- Zn2CdSe3 (#36): MACE-MPA-0+D3(BJ) (machine-learned potential) volume 24.7 Å³/atom
- MnIrSn (#216): HSE06+D3 volume 18.9 Å³/atom; vs observed: volume = 19.69 Å³/atom (diffraction)